Within rVV10, C3H5N5 in P21/c is found to have a lowest zone-centre optic mode frequency (negative when imaginary) of 32.41 cm^-1. BaFCl in P4/nmm was studied in HSE06, where its lowest zone-centre optic mode frequency (negative when imaginary) equals 79.36 cm^-1. InCuPt2 in Pmmm was studied in PET-OMat-S (machine-learned potential), where its lowest zone-centre optic mode frequency (negative when imaginary) equals 78.95 cm^-1. GaCoGe in F-43m was studied in HSE06, where its lowest zone-centre optic mode frequency (negative when imaginary) equals 185.4 cm^-1. NiV2 in Fmmm (biaxially strained by +1% in the (010) plane) was studied in MEAM (force field) (remark: doubtful: it relaxed to a cell whose proportions differ from the given one's by over 8%), where its lowest zone-centre optic mode frequency (negative when imaginary) equals 114.3 cm^-1. Within PBEsol, ZnSn2BeTe4 in C2/m is found to have a lowest zone-centre optic mode frequency (negative when imaginary) of -55.18 cm^-1. Within PBEsol, HfLaNaO4 in P4/nmm is found to have a lowest zone-centre optic mode frequency (negative when imaginary) of -66.43 cm^-1. Within r2SCAN, NbCo5 in P-62m (remark: doubtful) is found to have a lowest zone-centre optic mode frequency (negative when imaginary) of 131.0 cm^-1. In3Ca in Pm-3m was studied in HSEsol, where its lowest zone-centre optic mode frequency (negative when imaginary) equals 77.23 cm^-1. Within HSE06, GaAl2InN2Sb2 in Pm is found to have a lowest zone-centre optic mode frequency (negative when imaginary) of 54.53 cm^-1. Within PET-OMAD-S (machine-learned potential), MoW2Ta in Immm is found to have a lowest zone-centre optic mode frequency (negative when imaginary) of 144.1 cm^-1. ICl3 in P-1 (at 4 GPa) was studied in HSE06+D3, where its lowest zone-centre optic mode frequency (negative when imaginary) equals 62.96 cm^-1. Within PBEsol, Sc2S2Te in Immm is found to have a lowest zone-centre optic mode frequency (negative when imaginary) of 48.80 cm^-1. KLaS2 in R-3m (+1.5% uniaxial strain along [1-100]) was studied in HSE06, where its lowest zone-centre optic mode frequency (negative when imaginary) equals 88.96 cm^-1. half-Heusler FeVSb was studied in PBEsol, where its lowest zone-centre optic mode frequency (negative when imaginary) equals 223.1 cm^-1, its directionally averaged lattice thermal conductivity κL at 300 K equals 23.91 W/(m·K) and its average lattice thermal conductivity of the isotopically pure crystal at 300 K equals 24.15 W/(m·K). When it is measured, the thermal conductivity is 13 W/(m K) (300 K). ZrSn3S6Te2 in P3m1 was studied in r2SCAN+D3(BJ), where its lowest zone-centre optic mode frequency (negative when imaginary) equals 16.16 cm^-1. Within PBEsol, C-type Lu2Si2O7 (biaxially strained by -3% in the (100) plane) is found to have a lowest zone-centre optic mode frequency (negative when imaginary) of 85.82 cm^-1, an orientationally averaged electronic relative permittivity εr,∞ of 3.375 and a directionally averaged long-wavelength refractive index of 1.837. Measurements on Lu2Si2O7 (C2/m) find a refractive index of 1.74 (Ce-doped). CaSi2 in P6/mmm (in the BaSi2 lattice) was studied in r2SCAN, where its lowest zone-centre optic mode frequency (negative when imaginary) equals -200.0 cm^-1. CsAg2Cl2I in P21/m was studied in HSE06, where its lowest zone-centre optic mode frequency (negative when imaginary) equals 20.22 cm^-1. Within PBEsol, AuLaSeTe in R-3m is found to have a lowest zone-centre optic mode frequency (negative when imaginary) of 27.36 cm^-1. Cu3SrSi2 in P6/mmm was studied in SevenNet-0 (machine-learned potential), where its lowest zone-centre optic mode frequency (negative when imaginary) equals 80.65 cm^-1. AgF2 in P21/c (biaxially strained by -0.5% in the (001) plane) was studied in r2SCAN, where its lowest zone-centre optic mode frequency (negative when imaginary) equals 46.11 cm^-1. Within PBEsol, AlGaN2 in P4/mmm is found to have a lowest zone-centre optic mode frequency (negative when imaginary) of 223.4 cm^-1, an orientationally averaged electronic relative permittivity εr,∞ of 6.497, a directionally averaged lattice thermal conductivity κL at 300 K of 25.58 W/(m·K), a 300 K lattice thermal conductivity (LTC) transverse to the c axis of 26.54 W/(m·K), a c-axis lattice thermal conductivity at 300 K of 23.66 W/(m·K) and an average lattice thermal conductivity of the isotopically pure crystal at 300 K of 25.73 W/(m·K). Experimentally, Al0.5Ga0.5N (alloy, P63mc) has an electronic permittivity of 4.4 (film, in the basal plane, infrared ellipsometry). ZrAg3KSe4 in P-43m (uniaxial [110] strain of +0.8%) was studied in r2SCAN, where its lowest zone-centre optic mode frequency (negative when imaginary) equals 36.14 cm^-1.